Calculated properties

Mg₂CuGaSe₄ (I-42m) by PET-OMat-S (machine-learned potential) => lowest optical phonon at the zone centre (negative if imaginary) 66.69 cm⁻¹
alpha-SnS (Pnma), uniaxially strained by +2% along [001] by DFT-PBEsol (remark: doubtful: it relaxed to a cell whose proportions differ from the given one's by over 8%) => lowest optical phonon at the zone centre (negative if imaginary) 39.23 cm⁻¹, mean lattice thermal conductivity at 300 K 2.037 W/(m K), mean lattice thermal conductivity at 300 K with a single isotope of each element 2.077 W/(m K) [experimental value: unstrained SnS (Pnma): thermal conductivity 1.918 W/(m K) (polycrystal, 99% dense, 323 K, total conductivity from thermal diffusivity)]
Ba₂CaCl₆ (P-62m) by DFT-r2SCAN => lowest optical phonon at the zone centre (negative if imaginary) 65.27 cm⁻¹, mean electronic relative permittivity 3.179, long-wavelength refractive index (mean over directions) 1.783, birefringence (extraordinary less ordinary index) -0.027
Si₂ClF₅ (I4mm) by DFT-PBEsol (remark: doubtful) => lowest optical phonon at the zone centre (negative if imaginary) -62.00 cm⁻¹
BaMgZn₂ (R3m) by DFT-PBEsol => lowest optical phonon at the zone centre (negative if imaginary) 64.84 cm⁻¹
RuNiAl₂ (Cmmm) by MACE-MPA-0 (machine-learned potential) => lowest optical phonon at the zone centre (negative if imaginary) 151.7 cm⁻¹
Ce₄Mn₄SiGe₃ (I4mm) by MACE-MPA-0 (machine-learned potential) => lowest optical phonon at the zone centre (negative if imaginary) 72.63 cm⁻¹
PbHgBe₂Te₄ (P3m1) by PET-MAD-S 1.6 (machine-learned potential) => lowest optical phonon at the zone centre (negative if imaginary) 15.02 cm⁻¹
CuSn₂ (I4/mcm), same cell size and shape as AgSn₂ by DFT-PBEsol => lowest optical phonon at the zone centre (negative if imaginary) 40.86 cm⁻¹
MgInZr₈Ag₂ (I4/mmm) by DFT-r2SCAN => lowest optical phonon at the zone centre (negative if imaginary) 76.83 cm⁻¹
Mg3SnS4 (P4/mmm), +5.4% shear strain between [100] and [001] by DFT-r2SCAN => lowest optical phonon at the zone centre (negative if imaginary) 58.33 cm⁻¹
SrPbCu2Sb2 (P-3m1) by DFT-HSE06 => lowest optical phonon at the zone centre (negative if imaginary) 41.42 cm⁻¹